C$_{14}$H$_{10}$Cl$_{2}$Cu$_{2}$N$_{4}$ (P2$_{1}$/c) by HSE06 → calculated band gap 1.71 eV
MgAgSe$_{2}$O$_{6}$ (C2/m), uniaxial strain ε = -1.2% along [100] by HSE12 → calculated band gap 0.00 eV
In(OH)$_{3}$ (indium trihydroxide) (R$\bar{3}$), single point on the r2SCAN geometry by DD-r2SCANH with spin-orbit coupling → calculated band gap 6.48 eV [lab value: In(OH)3 (cubic, Im-3): band gap 4.99 eV (powder, UV-vis diffuse reflectance)]
Y$_{2}$MgSn$_{2}$ (Immm) by HSE06 → calculated band gap 0.00 eV
YSi$_{2}$ (yttrium disilicide) (Fm$\bar{3}$m) by r2SCAN+SOC → calculated band gap 0.00 eV [lab value: YSi2 (phase not stated): band gap 0 eV (metallic, no gap)]
RaDyAgS$_{3}$ (C2/m) by HSE06 (remark: 4f levels left out) → calculated band gap 1.97 eV
Ge$_{4}$Si$_{5}$C$_{3}$ (P3m1) by PBEsol → calculated band gap 0.00 eV
LaY5N6 (C2/m) by TASK → calculated band gap 1.13 eV
BaSrCuGa (R3m) by r2SCAN+rVV10 → calculated band gap 0.00 eV
MgZnSi2Sb3P (P1), +0.8% uniaxial strain along [001] by HSE06 → calculated band gap 1.28 eV
NbPbAs (P4/nmm) by r2SCAN → calculated band gap 0.00 eV
Mg3Y2Lu2Co2 (Pm) by HISS → calculated band gap 0.00 eV
SrPbCd$_{2}$O$_{2}$S$_{2}$ (P3m1) by HSE06 → calculated band gap 2.77 eV
Ba$_{2}$Pd$_{3}$O$_{5}$ (Cmmm) by LAK → calculated band gap 0.00 eV
C15 LaIr$_{2}$, with the lattice vectors of NdIr$_{2}$ by HSE06 → calculated band gap 0.00 eV [lab value: unstrained LaIr2 (Fd-3m): band gap 0 eV (a metal, no gap)]
CuSeO$_{3}$ (cupric selenite) (P2$_{1}$/m) by HSE06 → calculated band gap 3.31 eV [lab value: CuSeO3 (phase not stated): band gap 3.9 eV]
Ga4Al2SbAs5 (C2) by HSE06 → calculated band gap 0.00 eV
ZnFeO(PO$_{4}$) (Cc) by HSE06 → calculated band gap 3.60 eV
ordered Mg$_{0.5}$Zn$_{0.5}$F$_{2}$ (Cmmm) by DD-r2SCANH with spin-orbit coupling → calculated band gap 11.40 eV
Sr3AsBr3 (Pm-3m) by PBEsol → calculated band gap 1.36 eV
AgInS2 (P-4m2) by HSEsol → calculated band gap 1.24 eV [lab value: AgInS2 (tetragonal chalcopyrite-type): band gap 1.87 eV]
Li$_{6}$Hf$_{2}$ZrN$_{6}$ (P$\bar{3}$1m) by HSE06 → calculated band gap 2.86 eV
InBiTe$_{2}$(11$\bar{2}$0) surface (R3m), 11.0 Å slab by HISS → calculated band gap 1.03 eV
ScCuP$_{2}$ (P4/nmm) by r2SCAN → calculated band gap 0.00 eV
Zn$_{3}$MnS$_{4}$ (P$\bar{4}$3m) by HSE06 → calculated band gap 3.19 eV
MnFe$_{2}$Co$_{3}$ (P4/mmm) by r2SCAN → calculated band gap 0.00 eV
Ag2ZrSeS2 (C2/m) by HSE06 → calculated band gap 1.67 eV
fergusonite LaNbO4 (C2/c) by r2SCAN0 → calculated band gap 6.49 eV [lab value: optical gap 4.35 eV (from a fit that allows for excitons, at an unstated temperature, by diffuse reflectance, on a powder)]
ordered GeS$_{1.5}$Te$_{0.5}$ (Pm) by HSE06+D3(BJ) → calculated band gap 0.00 eV
CdCoP$_{2}$O$_{7}$ (P1) by HSE06 → calculated band gap 4.78 eV
Y$_{3}$Si$_{5}$ON$_{9}$ (Pbcm) by HSE06 → calculated band gap 3.82 eV [lab value: band gap 4.0 eV (powder)]
K$_{2}$Ge$_{3}$Te$_{5}$ (C2/m) by HSE06 → calculated band gap 0.28 eV